{"compound": "Hf₂GeN", "space_group": "P6₃/mmc", "method": "r²SCAN", "λ at the reflectance dip [nm]": 560, "reflectance at the dip [%]": 53}
{"compound": "Ba₃Sr₁₂Mg", "space_group": "P4/mmm", "method": "r²SCAN", "volume per atom [Å3/atom]": 55.8}
{"compound": "CaIr2O6", "space_group": "P-31m", "method": "r²SCAN", "modulus of rigidity [GPa]": 48, "E-modulus [GPa]": 126}
{"compound": "Mg₃MnO₂(BO₃)₂", "space_group": "C2/m", "method": "r2SCAN+U", "spin splitting between the valence band edges [eV]": 0.12, "onset of opposite-spin states above the bottom of the conduction band [eV]": 0.75}
{"compound": "Zn5Se4S", "space_group": "I-4", "method": "HSE", "calculated energy band gap [eV]": 2.64, "measured": "ZnS0.2Se0.8 (P63mc): band gap = 2.84 eV (nanostructure, UV-vis absorption edge)"}
{"compound": "rock-salt MgSe", "space_group": "Fm3̄m", "method": "r²SCAN", "calculated energy band gap [eV]": 2.48, "measured": "MgSe (zincblende, F-43m): band gap = 4.0 eV"}
{"compound": "CsRh₂F₇", "space_group": "C2/c", "method": "HSE", "calculated energy band gap [eV]": 3.18}
{"compound": "monoclinic HfO₂", "system": "complex formed by a Ca dopant on a Hf site and a Sr dopant on a Hf site", "method": "HSE", "remark": "the host may rearrange around Ca_Hf–Sr_Hf(-2)", "(2-/4-) level relative to the valence band maximum [eV]": 2.19, "(2-/4-) level's depth below the conduction band minimum [eV]": 3.49}